Calculated properties

Within DFT-HSE06, Bi2Te2BrCl (P3m1) is found to have a computed least direct gap of 1.75 eV, a computed band gap with spin-orbit coupling of 0.68 eV and a computed least direct gap with spin-orbit coupling of 0.71 eV.

Ca5S11Sn3 (No. 2) was studied in DFT-HSE06, where its computed least direct gap equals 3.05 eV, its computed band gap with spin-orbit coupling equals 3.05 eV and its computed least direct gap with spin-orbit coupling equals 3.05 eV.

BiCa3P (No. 12) was studied in DFT-HSE06, where its computed least direct gap equals 1.51 eV, its computed band gap with spin-orbit coupling equals 0.96 eV and its computed least direct gap with spin-orbit coupling equals 1.29 eV.

Within DFT-r2SCAN, INa (No. 225) is found to have a computed least direct gap of 4.46 eV. In the lab, INa (Fm-3m) shows a band gap of 5.9 eV (rock salt, mostly low-temperature values).

Ag2F6Se (No. 136) was studied in DFT-HSE06, where its computed least direct gap equals 4.52 eV and its computed band gap with spin-orbit coupling equals 4.08 eV.

IKNiO6 (No. 149) was studied in DFT-r2SCAN, where its computed least direct gap equals 1.77 eV and its computed band gap with spin-orbit coupling equals 1.74 eV.

SrBiGaS4 (P21/m) was studied in DFT-HSE06, where its computed least direct gap equals 2.58 eV, its computed band gap with spin-orbit coupling equals 2.03 eV and its computed least direct gap with spin-orbit coupling equals 2.15 eV.

N2Na2O3 (No. 2) was studied in DFT-HSE06, where its computed least direct gap equals 4.24 eV.

Within G0W0@HSE06, gamma-Si3N4 (Fd-3m) (on the r2SCAN structure) is found to have a computed least direct gap of 5.80 eV. Measurements on it find a band gap of 4.8 eV (c (cubic)).

Ac3Cl3O7Si2 (No. 4) was studied in DFT-r2SCAN, where its computed least direct gap equals 5.88 eV and its computed band gap with spin-orbit coupling equals 5.85 eV.

Within DFT-r2SCAN, CsCu5S3 (No. 51) is found to have a computed least direct gap of 0.58 eV. Measurements on CsCu5S3 (Pmma) find a band gap of 1.41 eV (UV-vis diffuse reflectance).

Within DFT-HSE06, RbAuF4 (I4/mcm) is found to have a computed least direct gap of 4.73 eV, a computed band gap with spin-orbit coupling of 4.61 eV and a computed least direct gap with spin-orbit coupling of 4.61 eV.

inverse perovskite AuORb3 was studied in DFT-HSE06, where its computed least direct gap equals 1.08 eV, its computed band gap with spin-orbit coupling equals 0.94 eV and its computed least direct gap with spin-orbit coupling equals 1.03 eV.

Ce2Cu2O2SeTe (No. 99) was studied in DFT-HSE06, where its computed least direct gap equals 2.23 eV.

ordered Mg0.75Zn0.25Te (No. 215) was studied in DFT-HSE06, where its computed least direct gap equals 2.77 eV.

Li2CaCdCl6 (R3) was studied in DFT-HSE06, where its computed least direct gap equals 5.79 eV and its computed band gap with spin-orbit coupling equals 5.71 eV.